Computed values

r2SCAN+U gives Be2 Ni1 O10 Si2 Yb2 in P2₁/c, No. 14 an average volume per atom of 10.0 Å³ per atom.
GGA-PBEsol predicts that Ba3 Ca1 S4 in P4/mmm, No. 123 has an average volume per atom of 29.7 Å³ per atom.
HSE predicts that Si7 Sn1 in R3, No. 146 (biaxial ε∥ = +4.5%, (0001) plane) has an average volume per atom of 20.7 Å³ per atom.
r²SCAN gives Ba1 O6 Ti1 Y2 in Pc, No. 7 an average volume per atom of 13.5 Å³ per atom.
MS-B86bl predicts that Cu1 O2 Sc1 in C2/m, No. 12 has an average volume per atom of 13.2 Å³ per atom. As measured, Cu1 O2 Sc1 (P63/mmc) has a volume of 12.78 Å³/atom (200 K, diffraction).
r²SCAN predicts that Mg3Pd5 in Cmmm has an average volume per atom of 15.4 Å³ per atom.
PET-MAD-S 1.6+D3(BJ) (machine-learned potential) gives H2 I1 Na1 in P2₁/m, No. 11 (remark: doubtful) an average volume per atom of 23.0 Å³ per atom.
r2SCAN+rVV10 gives C1 N4 Ti5 in R-3m, No. 166 an average volume per atom of 9.6 Å³ per atom.
N12-SX gives Al1 Mg2 Nb1 O6 in Fm-3m, No. 225 an average volume per atom of 10.7 Å³ per atom.
HSE predicts that indium(III) sulfide in Cc, No. 9 (uniaxial strain ε = -3% along [010]) has an average volume per atom of 26.7 Å³ per atom. When unstrained In2S3 (R-3c) is measured, the volume is 21.83 Å³/atom (diffraction).
GGA-PBEsol predicts that Ag2 Ba1 P2 Sr1 in P-3m1, No. 164 has an average volume per atom of 23.7 Å³ per atom.
GGA-PBEsol predicts that In1 S3 Y1 in Pnma, No. 62 has an average volume per atom of 21.4 Å³ per atom.
r²SCAN gives Cu3Au-type Ni₃Pt an average volume per atom of 11.9 Å³ per atom.
r²SCAN predicts that Ni2 Ti13 in P-1, No. 2 has an average volume per atom of 16.2 Å³ per atom.
GGA-PBEsol predicts that Mg1 N1 Zr2 in C2/m, No. 12 has an average volume per atom of 17.6 Å³ per atom.
r2SCAN, at 300 K with vibrations predicts that cubic BaF2 in Fm-3m has an average volume per atom of 20.2 Å³ per atom. When it is measured, the volume is 19.86 Å³/atom (diffraction).
r²SCAN gives Au1 Cu2 Ga1 in Pmmn, No. 59 an average volume per atom of 13.8 Å³ per atom.
HSE gives Ge3 Si3 V2 W1 in C2, No. 5 an average volume per atom of 13.6 Å³ per atom.
rigid-ion Morse (force field) gives theta-Al2O3 in C2/m an average volume per atom of 8.9 Å³ per atom. As measured, it has a volume of 9.37 Å³/atom (diffraction).
HSE predicts that Ir1 Sb1 Zr1 in P-42m, No. 111 has an average volume per atom of 21.4 Å³ per atom.
GGA-PBEsol predicts that Ag2 Al1 B1 Se3 Te1 in P1, No. 1 has an average volume per atom of 22.3 Å³ per atom.
r2SCAN+U gives Ca3 Gd1 O12 Ti4 in Pm, No. 6 an average volume per atom of 11.3 Å³ per atom.
GGA-PBEsol predicts that D019 Ti₃Sn in P6₃/mmc, No. 194 (biaxial ε∥ = +1%, (0001) plane) has an average volume per atom of 17.5 Å³ per atom.
PET-MAD-S 1.6 (machine-learned potential) gives Pd1 Y1 in Cmcm, No. 63 an average volume per atom of 22.4 Å³ per atom.